{"formula": "VMgF6", "sg": "#8", "xc": "PBEsol", "volume [Å³ per atom]": 13.9}
{"formula": "WSi2", "sg": "#70", "xc": "optB88-vdW", "volume [Å³ per atom]": 13.8, "observed": "WSi2 (I4/mmm): volume = 13.48 Å³/atom (diffraction)"}
{"formula": "SnNpHgI6", "sg": "#149", "xc": "r2SCAN+rVV10", "volume [Å³ per atom]": 45.0}
{"formula": "ordered CaS0.5Se0.5", "sg": "#166", "case": "+0.75% isotropic strain within the (0001) plane", "xc": "WC", "volume [Å³ per atom]": 24.1}
{"formula": "Zn8Ni4Y", "sg": "#139", "xc": "r2SCAN", "volume [Å³ per atom]": 13.7}
{"formula": "FrNiTiOF5", "sg": "Imma", "xc": "r2SCAN+U", "volume [Å³ per atom]": 15.4}
{"formula": "BeZnSe2", "sg": "P3m1", "case": "-4.5% uniaxial strain along [0001]", "xc": "WC", "volume [Å³ per atom]": 19.2}
{"formula": "Ga4InPd3Ba2", "sg": "#115", "xc": "r2SCAN", "volume [Å³ per atom]": 22.3}